Calculated properties

Calculations on tetragonal LaBa₃ (P4/mmm) with GGA-PBEsol yield a V/N of 50.0 Å^3/atom. Calculations on tetragonal InAuGeSe₄ (I4̄) with SevenNet-l3i5 (machine-learned potential) yield a V/N of 27.3 Å^3/atom. Calculations on tetragonal Ga₂ZnAgRh₄ (P4/mmm) with r²SCAN yield a V/N of 13.9 Å^3/atom. Calculations on tetragonal RhMoZrHf (P4mm) (under 3 GPa) with HSE yield a V/N of 17.5 Å^3/atom. With PET-OMAD-S (machine-learned potential), we obtain for triclinic Al₂AgCuSe₂Te₂ (P1) a V/N of 25.4 Å^3/atom. Calculations on 4Ha-tantalum diselenide with r²SCAN+D3(BJ) yield a V/N of 22.1 Å^3/atom. In the lab, TaSe2 (P63/mmc) shows a volume of 21.58 Å³/atom (diffraction). With GGA-PBEsol, we obtain for orthorhombic V₂Ni₄Ge₅ (Ibam) (+1% axial strain in the [100] direction) a V/N of 13.5 Å^3/atom. Calculations on AlB2-type hafnium diboride (+3% axial strain in the [11̄00] direction) with r²SCAN-L yield a V/N of 10.1 Å^3/atom. In experiments on unstrained HfB2 (P6/mmm), the volume is 9.90 Å³/atom (diffraction). Calculations on triclinic C₆H₈N₆O₄ (P1̄) with r²SCAN+rVV10 yield a V/N of 8.8 Å^3/atom. Experiment gives C6H8N6O4 (P-1) a volume of 9.16 Å³/atom (150 K, diffraction). Calculations on orthorhombic C₃H₃IO₂ (Cmce) (under 1 GPa) with SevenNet-0+D3(BJ) (machine-learned potential) yield a V/N of 12.1 Å^3/atom. Measurements on C3H3IO2 (Cmce) at ambient pressure find a volume of 13.97 Å³/atom (213 K, diffraction). With r²SCAN, we obtain for rhombohedral RhPbBa₃O₆ (R3̄c) a V/N of 16.6 Å^3/atom. With GGA-PBEsol, we obtain for Co3RuNi4Si4 (Cm) a V/N of 10.9 Å^3/atom. With r²SCAN, we obtain for orthorhombic Nb₂RuO₆ (P2₁2₁2₁) a V/N of 11.1 Å^3/atom. Calculations on orthorhombic AuMnZr₆ (Cmmm) with MACE-MPA-0 (machine-learned potential) yield a V/N of 20.9 Å^3/atom. Calculations on rhombohedral Si₇Ge₂Sn₅ (R3m) (under 1 GPa) with GGA-PBEsol yield a V/N of 24.9 Å^3/atom. With r²SCAN, we obtain for 2H-gallium(III) phosphide (+2.4% (101̄0) biaxial strain) a V/N of 21.0 Å^3/atom. In experiments on unstrained GaP (F-43m), the volume is 20.24 Å³/atom (diffraction). With r²SCAN, we obtain for Ru6CoAg (Pm-3) a V/N of 14.0 Å^3/atom. Calculations on ZnPb4Se4Te (I4mm) with GGA-PBEsol yield a V/N of 27.8 Å^3/atom. With MACE-MPA-0 (machine-learned potential), we obtain for tetragonal Ag₇Co (I4/mmm) (remark: not the ground state) a V/N of 17.2 Å^3/atom. With SevenNet-0 (machine-learned potential), we obtain for InAlN2 (R-3m) (at 7.5 GPa) a V/N of 10.3 Å^3/atom. With GGA-PBEsol, we obtain for W5Al2C3 (R-3m) (at 10 GPa) a V/N of 12.2 Å^3/atom. With GGA-PBEsol, we obtain for Pt3In (R-3m) a V/N of 15.9 Å^3/atom. In experiments on Pt3In (Pm-3m), the volume is 15.86 Å³/atom (diffraction). With r²SCAN+rVV10, we obtain for ZnInGaTe4 (I-4) a V/N of 32.0 Å^3/atom. With r²SCAN, we obtain for a substitutionally disordered alloy of Gd₁.₇₅La₀.₂₅Sn₂O₇ (Fd3̄m) a V/N of 13.2 Å^3/atom.